Calculations on Zr₂NiAs in P2₁/m with r²SCAN yield a mean Bader charge (Zr) of 1.47 e, a mean Bader charge (Ni) of -1.39 e and a mean Bader charge (As) of -1.55 e.
Calculations on Sr₂PdSn in Amm2 with r²SCAN yield a states at Fermi level with spin-orbit coupling of 0.59 per eV per atom.
With HISS, we obtain for ordered Al₀.₅Ga₀.₅P₀.₅As₀.₂₅Sb₀.₂₅ in Pmm2 a lowest optical phonon at the zone centre (negative if imaginary) of 79.62 cm⁻¹.
Calculations on SrCaFeO₄ in I4mm with r²SCAN yield a magnon bandwidth of 314 meV.
Calculations on Ce2Ta2O7Cl2 in C2/m with HSE yield a theoretical least direct gap of 2.56 eV.
Calculations on ordered Cd₀.₄Hg₀.₄Zn₀.₂Se in Cm (-1.5% biaxial strain in the (001) plane) with r²SCAN yield a lowest optical phonon at the zone centre (negative if imaginary) of 17.34 cm⁻¹.
Calculations on rhombohedral CaSnF₆ (011̄2) on a ferroelectric orthorhombic ZrO₂ (210) substrate with r2SCAN+rVV10 yield a work of separation of 0.999 J/m², a shortest distance across of 2.14 Å and an interface dipole of 0.0540 eV.
Calculations on InCmSe₂ in R3̄m with r2SCAN+rVV10 yield an energy above hull of 69 meV/atom, a cohesive energy of 4.44 eV/atom, a density of 7.41 g/cm³, a net moment of 0.00 μB per formula unit and a formation energy with spin-orbit coupling of -1.371 eV/atom.
Calculations on MnGa₆ in P2₁/m with r²SCAN yield a largest spin moment within a sphere of 2.87 μB.
With r2SCAN+rVV10, we obtain for Rb₃Ce₂AcS₆ in C2/m a volume of 30.6 Å³ per atom.
With a test of r2SCAN's magnetic order (no splitting calculated), we obtain for Ca5V3O12 in Pnma (remark: not an altermagnet) a mean altermagnetic splitting in HSE06 of 0.000 eV.
With HSE, we obtain for BiTaO₄ (bismuth orthotantalate) in I4₁/a a theoretical band gap of 4.60 eV. In the lab, BiTaO4 (P-1) shows a band gap of 3.06 eV (powder, UV-vis diffuse reflectance).
With r2SCAN+rVV10, we obtain for BaLaTe₂ in P6₃/mmc a field gradient Vzz (Ba) of -4.33 ×10²¹ V/m², a field gradient's asymmetry (Ba) of 0.00, a quadrupole coupling size (Ba) of 24.7 MHz, a highest NQR line (Ba) of 12.3 MHz, a field gradient Vzz (La) of 0.42 ×10²¹ V/m² and a field gradient's asymmetry (La) of 0.00.
With DD-RSH-CAM, we obtain for KLaTe2 in R-3m a theoretical band gap of 2.61 eV.
Calculations on Sr₃CoO₆ in C2/m with SevenNet-0 (machine-learned potential) yield a lowest optical phonon at the zone centre (negative if imaginary) of 45.93 cm⁻¹.
With r2SCAN+U, we obtain for Mn₃PdF₈ in R3̄ a net moment of 1.08 μB per atom.
With r2SCAN+rVV10, we obtain for Sr2PdHg in Fm-3m a density of 7.24 g/cm³, an energy above competing phases of 78 meV/atom, a cohesive energy of 2.76 eV/atom and a states at Fermi level of 0.70 per eV per atom.
With r2SCAN+rVV10, we obtain for monoclinic ZnV₂O₆ (001) on a cubic Si (111) substrate, lattice match 3 a shortest distance across of 1.64 Å.
Calculations on Ce2GeCl2 in P-3m1 with r2SCAN+rVV10 yield a density of 4.90 g/cm³.
With r2SCAN+U, we obtain for BaVAs2O8 in P21/c a quadrupole coupling size (V) of 9.79 MHz and a highest NQR line (V) of 2.09 MHz.
With r²SCAN, we obtain for NiHf₈Te₆ in Pmmn a field gradient Vzz (Ni) of 2.71 ×10²¹ V/m², a field gradient's asymmetry (Ni) of 0.32, a quadrupole coupling size (Ni) of 10.6 MHz and a highest NQR line (Ni) of 5.41 MHz.
With r²SCAN, we obtain for CaLaPt in P4/mmm an elastic constant (C11) of 90.3 GPa, an elastic constant (C12) of 51.9 GPa, an elastic constant (C13) of 23.0 GPa, an elastic constant (C33) of 86.6 GPa, an elastic constant (C44) of 13.4 GPa and an elastic constant (C66) of 29.6 GPa.
Calculations on Sc₄RuRh in P4/mmm with r²SCAN yield a field gradient Vzz (Ru) of 6.77 ×10²¹ V/m², a field gradient's asymmetry (Ru) of 0.00, a quadrupole coupling size (Ru) of 75.3 MHz, a highest NQR line (Ru) of 22.6 MHz, a field gradient Vzz (Rh) of 1.54 ×10²¹ V/m² and a field gradient's asymmetry (Rh) of 0.00.
Calculations on K3BiSe4 in Cmmm with r²SCAN yield a lowest optical phonon at the zone centre (negative if imaginary) of 36.60 cm⁻¹.